Simulation summary

formula, space group, theory, calculated band gap [eV], experimental value
SrPtAs, P6_3/mmc, DFT-r2SCAN, 0.0, "band gap = 0 eV (a metal, no gap)"